Computed values

[r2SCAN meta-GGA] α-triphosphorus pentanitride (No. 15): calculated change in the smallest direct energy gap per unit volumetric strain = -4.32 eV, hydrostatic bulk modulus = 150 GPa; vs expt.: P3N5 (Imm2): bulk modulus = 116 GPa (powder, synchrotron XRD in a diamond anvil cell to 32.6 GPa)
[r2SCAN+rVV10] Sn3As2Te2S4 (No. 166): calculated change in the smallest direct energy gap per unit volumetric strain = 4.47 eV, hydrostatic bulk modulus = 41.9 GPa